U3Si2C2 (I4/mmm, #139) | r²SCAN | atomic volume 17 Å³ per atom
InAg5 (P4/mmm, #123) | PBEsol | atomic volume 18 Å³ per atom
Al2Ga2InP3Sb2 (Cm, #8) | HSE06 | atomic volume 24 Å³ per atom
Al2PtRhTi2 (P-6m2, #187) | r²SCAN | atomic volume 15 Å³ per atom
A15 IrNb3 | LDA | atomic volume 16 Å³ per atom [experimental value: volume = 16.89 Å³/atom (diffraction)]
Ga3Ir2Sr2 (C2/m, #12) | r²SCAN | atomic volume 21 Å³ per atom
Tl2Te3 (Cc, #9) | PBEsol | atomic volume 33 Å³ per atom [experimental value: volume = 32.91 Å³/atom (diffraction)]
Ta5Ga2Ge (I4/mcm) | r²SCAN | atomic volume 17 Å³ per atom